Simulation summary

## L12 trinickel silicide, +1.6% strain along the [111] axis, no transverse cell relaxation
PBEsol results
average nearest-neighbor distance ⟨dNN⟩: 2.447 angstrom
shortest Ni–X distance (X in the first shell): 2.447 angstrom
largest Ni–ligand distance in the first coordination shell: 2.474 angstrom

## orthorhombic Ti2SiGe [Pmmm]
PBEsol results
lowest zone-centre optic mode frequency (negative when imaginary): 91.31 cm⁻¹

## monoclinic Ga5PAs4 [Cm], neutral Ga-site vacancy (site 2 of 5), calculated in a cell of 30 atoms
PBE results
calculated largest gap near EF: 0.339 eV
calculated energy separation between the highest filled and lowest empty states: 0.000 eV
expt.: GaP0.2As0.8 (alloy, F-43m): band gap = 1.67 eV (polycrystal, 1e+17 carriers per cm³, 300 K, direct, electroreflectance)

## hexagonal Zr5Sn3P [P63/mcm]
LDA results
magnetic moment per atom: 0.00 μB/atom

## Cu3PS4 [Pmn21]
HSE06 results
calculated E_gap: 2.48 eV

## LiC5O4N2H3·H2O [P1]
at 0 K, r2SCAN+rVV10 results
maximum rij^S: 1.68 pm/V
largest n³r at constant strain: 7.9 pm/V
clamped n³r/ε in the optimal direction (ε parallel to the applied field): 1.81 pm/V

## α-titanium
PBE results
remark: without LO-TO splitting
highest-frequency Γ mode without LO–TO splitting: 184 cm⁻¹

## rhombohedral Hf2CS2 [R3m], NSP calculation
r2SCAN+rVV10 results
ΔEf: -1.20 eV/atom

## rhombohedral TiZrVC2 [R3m]
PBEsol results
theoretical density: 5.812 g/cm³
average nearest-neighbor distance ⟨dNN⟩: 2.114 angstrom
cell length a: 3.097 angstrom
cell parameter along the c axis: 22.08 angstrom
average of the 3 shortest interatomic distances from the Zr site: 2.201 angstrom

## rhombohedral manganese phosphorus triselenide [R-3]
HSE06 results
calculated E_gap: 2.42 eV
expt.: band gap = 2.5 eV

## orthorhombic OsSi2P4 [Cmc21]
r2SCAN results
decomposition energy ΔEd (compound minus competing phases): 42 meV atom⁻¹

## orthorhombic BaCa2Lu2O6 [Cmcm]
r2SCAN results
theoretical density: 6.84 g/cm³
decomposition energy ΔEd (compound minus competing phases): 30 meV atom⁻¹
cohesive energy Ec: 6.32 eV/atom

## rhombohedral PdGaO2 [R-3m], wavelength: 633, thickness: 10
r2SCAN+rVV10 results
smallest principal plasma frequency ħω_p: 1.06 eV
width of the transparency window above the lowest plasmon: 0.29 eV
reflectivity at 633 nm: 32 %
plasmonic quality factor −ε1/ε2 at 633 nm: 0.00
CIELAB lightness: 62
a* (CIE 1976 L*a*b*): 3

## orthorhombic Zn5Al [Cmmm]
r2SCAN results
atomic volume: 14.8 Å^3/atom

## rhombohedral TaNb3N4 [R-3m], under 5 GPa pressure
r2SCAN results
atomic volume: 10.6 Å^3/atom

## WI2F6 [Cmmm]
r2SCAN, from the optical spectrum results
free-carrier plasma energy: 4.15 eV

## Ruddlesden-Popper K3Zn2F7
r2SCAN+rVV10 results
theoretical density: 3.72 g/cm³
decomposition energy ΔEd (compound minus competing phases): -1 meV atom⁻¹
cohesive energy Ec: 3.93 eV/atom

## cubic silver iodide [Fm-3m]
LDA results
calculated smallest valence-to-conduction band gap at the same k-point: 2.250 eV
expt.: AgI (wurtzite, P63mc): band gap = 2.8 eV (300 K)

## SbSI [C2/m]
r2SCAN+D4 results
theoretical density: 4.70 g/cm³
expt.: SbSI (phase not stated): density = 5.23 g/cm³

## tetragonal LiMn2SbTe [P4mm]
a study of an altermagnet's splitting in HSE06 (with r2SCAN's k-mesh correction) results
HSE06 mean altermagnetic band splitting: 0.184 eV

## orthorhombic Cs2Au2Hg [Ibam]
PBE results
calculated E_gap: 0.74 eV

## KNO2 [Cm]
r2SCAN results
maximum electromechanical coupling coefficient k_t²: 4.5 %
highest longitudinal piezoelectric stress constant: 0.18 C/m2

## fcc iridium [Fm-3m], (001) biaxial strain, ε∥ = +3%, ε⊥ = 0
optB88-vdW results
D(E) averaged from about 0.2 eV below to about 0.2 eV above EF: 1.087 states/eV per atom
average band velocity magnitude at EF: 6.998 10⁵ m/s
ħω_p (directional average): 9.898 eV
ħω_p,ab: 9.961 eV
intraband plasma frequency ωp (E ∥ c): 9.769 eV
direction-averaged ρλ: 3.831 10⁻¹⁶ Ω m²
expt.: Ir (Fm-3m): product of resistivity and mean free path = 3.8 10⁻¹⁶ Ω m² (film, 295 K, by Fuchs' model, Fuchs-Sondheimer fit of resistivity against thickness)

## 3R-calcium disilicide, under 1 GPa pressure
PET-MAD-S 1.6 (machine-learned potential) results
atomic volume: 22.1 Å^3/atom
expt.: CaSi2 (P-3m1) at ambient pressure: volume = 22.25 Å³/atom (diffraction)